DFT results

Crystal	Symmetry	System	Method	Result	observed
bcc K	-	under uniaxial strain of +2% in the [110] direction, other dimensions fixed	r2SCAN meta-GGA	density of states within about 0.2 eV of the Fermi level 0.711 states/eV per atom; mean Fermi velocity 8.940 10⁵ m/s; Drude plasma energy (mean over directions) 4.205 eV; resistivity times mean free path, ρλ (mean over directions) 23.27 10⁻¹⁶ Ω m²; energy relative to the unstrained cell 0.507 meV/atom; uniaxial stress, positive in tension 0.109 GPa	unstrained K (Im-3m): plasma energy = 3.94 eV (from optical plasma edge, core polarisation neglected)
intermetallic TiWMoNi	No. 216	-	DFT (PBE)	density of states within about 0.2 eV of the Fermi level 1.279 states/eV per atom; mean Fermi velocity 2.681 10⁵ m/s	-
intermetallic Mo$_2$PtCu	No. 99	-	SCAN	density of states within about 0.2 eV of the Fermi level 0.630 states/eV per atom; mean Fermi velocity 3.169 10⁵ m/s	-
intermetallic TiAl$_3$	No. 123	-	WC	density of states within about 0.2 eV of the Fermi level 0.750 states/eV per atom; mean Fermi velocity 3.848 10⁵ m/s	-
SiC	No. 187	-	DFT (PBEsol)	density of states within about 0.2 eV of the Fermi level 0.283 states/eV per atom; mean Fermi velocity 10.88 10⁵ m/s; energy relative to the zinc blende structure 1234 meV/atom	-
L12 Zr$_3$Al	-	-	DFT (PBEsol)	density of states within about 0.2 eV of the Fermi level 0.720 states/eV per atom; mean Fermi velocity 3.411 10⁵ m/s; Drude plasma energy (mean over directions) 3.801 eV; resistivity times mean free path, ρλ (mean over directions) 14.51 10⁻¹⁶ Ω m²	-
Ce$_2$TeI$_2$	-	sheet, double layer, interlayer rotation 180°, I–I eclipsed across the interface	PBE+D3(BJ)	density of states within about 0.2 eV of the Fermi level 2.596 states/eV per atom; spin polarisation near the Fermi level 80.83 %; largest spin moment on one atom 1.035 μB; binding energy of the two layers 0.176 J/m²	-
intermetallic AuSn$_2$	No. 225	-	DFT (PBEsol)	density of states within about 0.2 eV of the Fermi level 0.531 states/eV per atom; mean Fermi velocity 9.644 10⁵ m/s; Drude plasma energy (mean over directions) 7.753 eV; resistivity times mean free path, ρλ (mean over directions) 8.697 10⁻¹⁶ Ω m²	-
α-Ti	No. 194	-0.8% biaxial strain parallel to (0001)	DFT (PBE)	density of states within about 0.2 eV of the Fermi level 1.097 states/eV per atom; mean Fermi velocity 2.541 10⁵ m/s; Drude plasma energy (mean over directions) 3.779 eV; Drude plasma energy (in the basal plane) 3.702 eV; Drude plasma energy (along c) 3.928 eV; resistivity times mean free path, ρλ (mean over directions) 11.79 10⁻¹⁶ Ω m²	unstrained Ti (P63/mmc): plasma energy = 2.52 eV (Drude fit by eye to infrared optical constants)
nickel silicide (NiSi$_2$)	No. 225	-	r2SCAN meta-GGA	density of states within about 0.2 eV of the Fermi level 0.271 states/eV per atom; mean Fermi velocity 6.652 10⁵ m/s; Drude plasma energy (mean over directions) 5.314 eV; resistivity times mean free path, ρλ (mean over directions) 13.94 10⁻¹⁶ Ω m²	plasma energy = 4.6 eV (Drude fit to optical constants)
fcc Co	-	(111) surface plane, film 10.2 angstroms in thickness	DFT (PBE)	density of states within about 0.2 eV of the Fermi level 1.147 states/eV per atom; spin polarisation near the Fermi level -73.58 %; largest spin moment on one atom 1.734 μB	-
fluorite-type LuH2	Fm-3m	-	DFT (PBEsol)	density of states within about 0.2 eV of the Fermi level 0.191 states/eV per atom; mean Fermi velocity 7.205 10⁵ m/s; Drude plasma energy (mean over directions) 5.133 eV; resistivity times mean free path, ρλ (mean over directions) 13.74 10⁻¹⁶ Ω m²	-
hcp Hf	P63/mmc	+6.75% shear strain between [1-100] and [11-20]	r2SCAN meta-GGA	density of states within about 0.2 eV of the Fermi level 0.765 states/eV per atom; Drude plasma energy (mean over directions) 4.291 eV; resistivity times mean free path, ρλ (mean over directions) 13.28 10⁻¹⁶ Ω m²; energy relative to the unstrained cell 19.73 meV/atom; shear stress 4.033 GPa	-
intermetallic W$_2$Mo$_5$	No. 12	-	r²SCAN+SOC	density of states within about 0.2 eV of the Fermi level 0.528 states/eV per atom	-
GaAl$_2$N$_2$As	No. 119	-	r2SCAN meta-GGA	density of states within about 0.2 eV of the Fermi level 0.121 states/eV per atom	-
Cu3Au-type ZrIr$_3$	-	-	DFT (PBEsol)	density of states within about 0.2 eV of the Fermi level 0.671 states/eV per atom; mean Fermi velocity 5.247 10⁵ m/s; Drude plasma energy (mean over directions) 6.155 eV; resistivity times mean free path, ρλ (mean over directions) 8.008 10⁻¹⁶ Ω m²	-